Rh3Pt4Cu2 (P-3m1), wavelength: 633, thickness: 10; DFT (PBEsol); mean absorption of a small sphere in water from 700 to 1350 nm 1.9 μm² per μm³; mean ε2 of the transitions between bands from 800 to 2500 nm 77.6
Li2MnTl (Fm-3m, #225); DFT (r2SCAN); largest atomic moment 4.33 μB; magnetisation 0.72 T; size of the spin polarisation at Fermi level 36 %; lead of parallel spins over the best other order 55.2 meV per magnetic atom
Sr2CoSbO6 (P4/m, #83); DFT (r2SCAN); calculated least direct gap 1.08 eV
sinoite (disilicon dinitride oxide), at 4 GPa; DFT (PBEsol) (remark: without LO-TO splitting); top optical phonon 1069 cm-1
GeAsSe (Pnna, #52), atomically thin sheet, 1 layer; SevenNet-0+D3(BJ) (machine-learned potential); cleavage energy 0.35 J/m2
ScSn3Cl9 (R-3, #148); DFT (r2SCAN); electronic permittivity 4.09
fcc germanium; DFT (r2SCAN); volume 19.0 Å³/atom; vs experiment: Ge (Fd-3m): volume = 22.64 Å³/atom (298 K, diffraction)
K4ZnAs2 (R-3m, #166), +1% biaxial strain in the (0001) plane; PET-MAD-S 1.6 (machine-learned potential); lowest optical phonon at the zone centre (negative if imaginary) 39.88 cm⁻¹; mean lattice thermal conductivity at 300 K 1.003 W/(m K); lattice thermal conductivity across the c axis at 300 K 1.075 W/(m K); lattice thermal conductivity along the c axis at 300 K 0.858 W/(m K); mean lattice thermal conductivity at 300 K with a single isotope of each element 1.006 W/(m K)